DFT-r2SCAN run on HfAuGa in #187 finished: formation enthalpy = -0.57 eV per atom
DFT (LDA) run on delafossite copper indium oxide in #166 (remark: without LO-TO splitting) finished: highest optical phonon frequency at Γ = 686 1/cm; vs expt.: highest zone-centre phonon = 678 cm⁻¹ (3-layer polytype, powder, Raman)
DFT-PBEsol run on YScGaN3 in #156, lattice parameters set to YScInN3 values finished: effective mass of electrons = 0.38 mₑ
DFT-r2SCAN run on Mg3B10 in #12 finished: ρ_calc = 2.42 g/cc, cohesive energy = 5.12 eV per atom, DOS(EF) = 0.112 per eV per atom
DFT-r2SCAN run on Ba2Ag2O in #164 finished: average volume per atom = 27.8 Å3/atom
DFT-HSE06 run on LiMgBN2 in #119 finished: calculated minimum direct energy gap = 4.69 eV, ρ_calc = 1.85 g/cc; vs expt.: LiMgBN2 (tetragonal): density = 1.81 g/cm³ (X-ray density)
DFT-r2SCAN run on K2SnF6 in P31c finished: calculated electronic band gap = 6.44 eV
DFT-r2SCAN run on TaMoCo3Si in #160 finished: max. atomic moment = 0.90 μ_B, net magnetization = 0.24 T, magnitude of the spin polarisation P at the Fermi energy = 17 %, energetic preference for ferromagnetism over the lowest-lying alternative ordering = -2.7 meV per magnetic atom